DFT results

## InZnLa2 [P4/mmm]
r2SCAN meta-GGA results
second-order elastic constant C11: 68.7 GPa
second-order elastic constant C12: 37.4 GPa
second-order elastic constant C13: 40.7 GPa
second-order elastic constant C33: 64.1 GPa
second-order elastic constant C44: 38.1 GPa
second-order elastic constant C66: 29.4 GPa

## zinc(II) sulfate [Cmcm]
r2SCAN meta-GGA results
remark: without LO-TO splitting
highest Γ-point phonon frequency: 1233 cm⁻¹

## potassium chromium disulfide [R3m]
r2SCAN-L results
maximum local spin moment: 2.966 μ_B
lab value: KCrS2 (R-3m): ordered moment = 3.04 μB (for Cr, by neutron scattering)

## MnCe2O2Te2 [C2/m]
r2SCAN meta-GGA results
effective mass of electrons: 1.30 m0

## Rb2AgI3 [Pnma]
r2SCAN+rVV10 and r2SCAN results
electron polaron coupling constant α: 2.22
electron polaron stabilization energy: 30 meV
polaron-renormalized electron effective mass: 0.50 m0
hole Fröhlich parameter αh: 7.72
mean LO phonon frequency ωLO: 13 meV

## NbTa4GeB2 [I4/mcm]
r2SCAN meta-GGA results
formation energy: -0.66 eV/atom

## SnYLa2 [P4/mmm]
r2SCAN meta-GGA results
La 5d partial density of states at the Fermi level per eV per La atom: 1.08
La 4f partial density of states at the Fermi level per eV per La atom: 0.14
Y 4d partial density of states at the Fermi level per eV per Y atom: 1.03
Sn 5s partial density of states at the Fermi level per eV per Sn atom: 0.015
Sn 5p partial density of states at the Fermi level per eV per Sn atom: 0.32

## FeBaN3 [Pmc21]
r2SCAN meta-GGA results
shortest N–N distance: 1.17 Å
minimum Fe–N interatomic distance: 1.72 Å
minimum Ba–N interatomic distance: 2.94 Å

## AlFe3N4 [R3m]
DFT-LDA results
remark: doubtful
magnetization M: 0.00 μB/atom

## Ti2VAlC [P4/mmm]
r2SCAN meta-GGA results
magnitude of the V quadrupole coupling constant: 16.6 MHz
highest-frequency V NQR line: 3.55 MHz
electric field gradient Vzz at Al: -0.13 ×10²¹ V/m²
electric field gradient asymmetry η at the aluminum nucleus: 0.00
magnitude of the Al quadrupole coupling constant: 0.456 MHz
highest-frequency Al NQR line: 0.137 MHz

## TiZrGe [P-62m]
r2SCAN meta-GGA results
magnitude of the Ti quadrupole coupling constant: 10.7 MHz
highest-frequency Ti NQR line: 2.16 MHz

## CsTiBr3 [C2/m]
r2SCAN+U+rVV10 results
minimum Ti–Br interatomic distance: 2.69 Å
minimum Cs–Br interatomic distance: 3.78 Å

## YIn2Te2S2 [Cm], on the lattice of ScIn2Te2S2
HSE06 hybrid DFT results
density of states N(E) averaged over approximately EF ± 0.2 eV: 0.263 states/eV per atom

## P4mm BaTiO3(100)/Fm-3m SrSe(100) interface
r2SCAN+rVV10 results
minimum distance across the interface d_min: 2.52 Å

## Ag2Rb2GeSe4 [Fddd]
HSE06 hybrid DFT results
calculated bandgap energy: 2.19 eV
lab value: Ag2Rb2GeSe4 (orthorhombic): band gap = 1.83 eV

## PbTl4Te3 [I4/mcm]
r2SCAN+rVV10 results
formation energy: -0.39 eV/atom